DFT results

HSE06 run on CrAl₂ (space group Cmcm, orthorhombic) finished: calculated band gap = 0.0 eV
revPBE run on hemimorphite (Zn₄Si₂O₇(OH)₂·H₂O) finished: calculated band gap = 3.2 eV
HSE06 run on Zr₀.₃₆₄Sn₀.₆₃₆Se₂ (space group P-3m1, trigonal), random solid solution finished: calculated band gap = 0.8 eV
G0W0 with spin-orbit coupling run on half-Heusler ZrPdPb finished: calculated band gap = 0.6 eV
HSEsol run on Ga₅P₃As₂ (space group C2, monoclinic) finished: calculated band gap = 2.1 eV [expt.: GaAs0.4P0.6 (alloy, F-43m): band gap 2.1 eV (300 K)]
G0W0 with spin-orbit coupling run on SnO (space group Pmn21) finished: calculated band gap = 2.4 eV [expt.: SnO (P4/nmm): band gap 0.7 eV]
HSE06 run on Ba₂AuIn₃ (space group Cm, monoclinic), under 8 GPa finished: calculated band gap = 0.0 eV
r²SCAN+U run on β-ZnMoO₄ finished: calculated band gap = 2.6 eV [expt.: optical gap 3.17 eV (at an unstated temperature, by optical absorption, on a powder of microcrystals)]